Simulation summary

According to PET-MAD-S 1.6 (machine-learned potential), Cd3BeSe4 (space group I-42m, No. 121) (on the lattice of BeZn3Se4) (remark: without LO-TO splitting) has a highest-frequency Γ mode without LO–TO splitting of 607 1/cm.
At the DFT (r2SCAN) level, wurtzite beryllium selenide (+1.5% shear strain between [1-100] and [11-20]) (remark: without LO-TO splitting) shows a highest-frequency Γ mode without LO–TO splitting of 560 1/cm. Experimentally, BeSe (F-43m) has a highest zone-centre phonon of 501 cm⁻¹ (film, Raman scattering).
At the DFT (PBEsol) level, SrRuHgH6 (space group R3m) (remark: without LO-TO splitting) shows a highest-frequency Γ mode without LO–TO splitting of 1852 1/cm.
At the r2SCAN+rVV10 level, MoTa2Se4Te2 (space group P3m1, No. 156) (-3.6% uniaxial strain along [11-20]) (remark: without LO-TO splitting) shows a highest-frequency Γ mode without LO–TO splitting of 290 1/cm.
At the rVV10 level, CdPbSSe (space group P-6m2) (on the lattice of MgPbSSe) (remark: without LO-TO splitting) shows a highest-frequency Γ mode without LO–TO splitting of 245 1/cm.
At the r2SCAN+D4 level, NaCuC2 (space group P4/mmm) (+1% uniaxial strain along [100], other dimensions held) (remark: without LO-TO splitting) shows a highest-frequency Γ mode without LO–TO splitting of 2003 1/cm.
According to PET-OMat-S (machine-learned potential), FeCeGe3 (space group I4mm, No. 107) (at 5 GPa) (remark: without LO-TO splitting) has a highest-frequency Γ mode without LO–TO splitting of 337 1/cm.
At the DFT (LDA) level, YRb3Cl6 (space group R-3, No. 148) (remark: without LO-TO splitting) shows a highest-frequency Γ mode without LO–TO splitting of 281 1/cm.
According to DFT (PBEsol), WMoTi6Ge4 (space group C2/m, No. 12) (remark: without LO-TO splitting) has a highest-frequency Γ mode without LO–TO splitting of 331 1/cm.
According to DFT (PBEsol), Rb2LaAgI6 (space group P-3m1) (on the lattice of Cs2LaAgI6) (remark: without LO-TO splitting) has a highest-frequency Γ mode without LO–TO splitting of 150 1/cm.
At the DFT (r2SCAN) level, Mn2NbV3 (space group P4/mmm, No. 123) (remark: without LO-TO splitting) shows a highest-frequency Γ mode without LO–TO splitting of 353 1/cm.
According to r2SCAN+D3(BJ), NaH4WNS4 (space group I-4) (remark: without LO-TO splitting) has a highest-frequency Γ mode without LO–TO splitting of 3314 1/cm.
At the DFT (PBEsol) level, InZr8 (space group I4/mmm, No. 139) (on the lattice of Ti8In) (remark: without LO-TO splitting) shows a highest-frequency Γ mode without LO–TO splitting of 256 1/cm.
According to SG4, quartz-type germanium dioxide (+1.5% biaxial strain in the (0001) plane) (remark: without LO-TO splitting) has a highest-frequency Γ mode without LO–TO splitting of 911 1/cm. When unstrained GeO2 (P3121) is measured, the highest zone-centre phonon is 960 cm⁻¹ (Raman).
At the DFT (r2SCAN) level, Cs2HfBr2I4 (space group C2/m) (remark: without LO-TO splitting) shows a highest-frequency Γ mode without LO–TO splitting of 198 1/cm.
According to r2SCAN+D3(BJ), C22H19NOSe (space group P1, No. 1) (at 3 GPa) (remark: without LO-TO splitting) has a highest-frequency Γ mode without LO–TO splitting of 3237 1/cm.